bixbyite-type Pr2O3 | r2SCAN | high-frequency dielectric constant 4.01 | ionic contribution to the dielectric constant 10.6 | index of refraction (n) 2.00 | birefringence 0.000 | normal-incidence reflectance below the band gap 0.111 | electronic polarizability 10.7 Å³ per formula unit
K3Pt2O4 [Cmcm] | HSE06 | high-frequency dielectric constant 9.13 | index of refraction (n) 3.02 | birefringence 2.883 | normal-incidence reflectance below the band gap 0.253 | electronic polarizability 28.2 Å³ per formula unit
alpha-FeC2O4·2H2O | HSE06 | high-frequency dielectric constant 2.55 | index of refraction (n) 1.60 | birefringence 0.241 | normal-incidence reflectance below the band gap 0.053 | electronic polarizability 9.62 Å³ per formula unit
CaCd2P2 [P-3m1] | HSE06 | high-frequency dielectric constant 9.36 | index of refraction (n) 3.06 | birefringence 0.040 | normal-incidence reflectance below the band gap 0.257 | electronic polarizability 19.7 Å³ per formula unit
Nd(OH)2Cl [P21/m] | r2SCAN | high-frequency dielectric constant 3.36 | ionic contribution to the dielectric constant 6.07 | index of refraction (n) 1.83 | birefringence 0.036 | normal-incidence reflectance below the band gap 0.086 | electronic polarizability 8.02 Å³ per formula unit
FeGeSbO6 [P-31c] | r2SCAN+U and HSE06 | high-frequency dielectric constant 4.50 | ionic contribution to the dielectric constant 12.1 | index of refraction (n) 2.12 | birefringence 0.057 | normal-incidence reflectance below the band gap 0.129 | electronic polarizability 12.1 Å³ per formula unit
TlGaSe2 [I4/mcm] | HSE06 | high-frequency dielectric constant 8.21 | index of refraction (n) 2.87 | birefringence 0.172 | normal-incidence reflectance below the band gap 0.233 | electronic polarizability 17.4 Å³ per formula unit [expt.: TlGaSe2 (C2/c): electronic permittivity 7.84 (in the basal plane, 300 K, Wemple-DiDomenico fit to the visible and near-infrared index), refractive index 2.9 (single crystal, at 633 nm, light polarisation listed as parallel, [001] acoustic wave)]
CaHf2WO8 [Cmmm] | HSE06 | high-frequency dielectric constant 4.37 | index of refraction (n) 2.09 | birefringence 0.081 | normal-incidence reflectance below the band gap 0.124 | electronic polarizability 19.1 Å³ per formula unit